First-principles data

| Compound | Space group | Case | experiment | Method | Remark | Result |
|---|---|---|---|---|---|---|
| V₇Sn | I4/mmm | - | - | MACE-MPA-0 (machine-learned potential) | - | minimum optical phonon frequency ω_min at the Γ point (imaginary modes negative) 134.5 cm^-1 |
| SrSc2Se4 | Cmcm | - | - | r2SCAN + spin-orbit coupling | - | depth of the split-off band below the valence-band maximum 0.35 eV; SOC-induced valence-band spin splitting 0.00 meV; valence-band spin-splitting coefficient α 0.00 eV Å; conduction band spin-splitting energy 0.00 meV; coefficient α of the linear-in-k spin splitting in the conduction band 0.00 eV Å |
| zirconium trisulphide (ZrS₃) | Cmcm | Zr monovacancy (VZr), growth conditions giving the lowest defect formation energy | - | r2SCAN+rVV10 with HSE06 band edges | - | defect formation energy at the valence band maximum (q = -1) 3.81 eV; defect formation energy at the valence band maximum (q = -2) 5.16 eV |
| RuRh | I4₁/amd | - | - | DFT-HSE06 | doubtful: it includes the strain energy of another functional's geometry | E_f 0.08 eV/atom |
| Ba3RhO6 | C2/m | - | - | DFT-HSE06 | - | theoretical E_g^dir 1.59 eV |
| Li₂CdW₂O₈ | P-1 | - | - | DFT-r2SCAN | - | splitting of the top two valence bands 0.49 eV |
| (21-30)-oriented wurtzite aluminum monophosphide surface | P6₃mc | top layer AlP, then AlP, from the bulk band edges | - | DFT-r2SCAN | - | CBM depth below vacuum 3.54 eV |
| ZrTi₂Pt₄Sb₄ | I-42m | - | - | DFT-r2SCAN | - | dE_g/dP 1.1 meV/GPa; theoretical slope of E_g versus the natural logarithm of volume -0.14 eV; theoretical volume deformation potential of the minimum direct band gap -0.38 eV; bulk modulus 129 GPa |
| L10 iron palladium | P4/mmm | - | - | DFT-r2SCAN | - | ρ 9.84 g cm⁻³; E_compound − E_competing phases 8 meV per atom; atomisation energy per atom 4.50 eV/atom; electronic density of states at the Fermi level N(E_F) 0.61 per eV per atom |
| B2 TiRu | Pm-3m | - | volume = 14.47 Å³/atom (diffraction) | HISS | - | volume per atom 14.2 Å³ per atom |
| NbAu₄ | I4/mmm | - | - | DFT-r2SCAN | - | elastic constant C11 197 GPa; elastic constant C12 128 GPa; elastic constant C13 156 GPa; elastic constant C33 185 GPa; elastic constant C44 45.1 GPa; elastic constant C66 29.4 GPa |
| U3N5 | P21/c | - | - | DFT-r2SCAN | - | max. atomic moment 0.98 μB; μ_0M_s 0.30 T; energetic preference for ferromagnetism over the lowest-lying alternative ordering 1 meV per magnetic atom |
| CuC4ONH7Cl | C2/m | - | - | DFT-HSE06 | - | ion-clamped dielectric constant 2.69; index of refraction (n) 1.64; refractive index anisotropy (Δn) 0.139; electronic zero-frequency reflectivity R(0) 0.059; clamped-ion polarisability 13.0 Å³ per formula unit |
| RbPaTiO₅ | C2/c | - | - | DFT-r2SCAN | - | distance between the nearest titanium and oxygen atoms 1.82 angstrom; distance between the nearest protactinium and oxygen atoms 2.12 angstrom; distance between the nearest rubidium and oxygen atoms 2.73 angstrom |
| Ba2Nd2Cu2Ti2O11 | P4/mmm | - | - | DFT-r2SCAN | has imaginary modes | most negative phonon frequency -151 cm^-1; highest lattice vibrational frequency 827 cm^-1 |
| BaMgSO | Cmcm | - | - | DFT-PBEsol | - | volume per atom 19.8 Å³ per atom |
| CrB-type ThCo | - | - | - | DFT-r2SCAN | - | ρ × λ (worst axis) 18.4 ×10⁻¹⁶ Ω m² |
| Sc₂NbAlC | P4/mmm | - | - | DFT (LDA) | - | volume per atom 16.3 Å³ per atom |
| RbLi₂PSe₄ | I-42m | - | - | r2SCAN+rVV10 | - | convex hull distance ΔE_hull 4 meV per atom; atomisation energy per atom 3.26 eV/atom; ρ 3.65 g cm⁻³ |
| AgSn(SO₄)₂ | R-3 | - | - | DFT-r2SCAN | - | electron density-of-states effective mass 1.2 mₑ; effective density of states at the conduction band edge at room temperature 3.3e+19 cm^-3; energy separation to the next conduction band of the same spin 2.24 eV; effective mass of holes 10 mₑ; effective hole mass for density of states calculations 21 mₑ; effective density of states in the valence band at room temperature 2.4e+21 cm^-3 |
| Mn₂SnS₆ | C2/m | 300 K | - | r2SCAN+rVV10 | - | median phonon MFP for thermal transport 67 nm; median velocity of the phonons responsible for heat conduction 3.1 km/s; median lifetime of heat-carrying phonons 18 ps |
| LaPd5 on H-terminated diamond(111) | - | - | - | r2SCAN with HSE06 band edges | this method failed its lab check | Φ_Bn 3.54 eV; Φ_Bp 1.76 eV |
| Nb₇Ru₆B₈ | P6/m | - | - | DFT-r2SCAN | - | electrical resistivity along the a axis at room temperature 160 uOhm cm; ρ_c(300 K) 38 uOhm cm |
| YbCo2 | Fd-3m | - | - | DFT-r2SCAN | - | average net Bader charge per Yb atom 1.21 e; average net Bader charge per Co atom -0.61 e |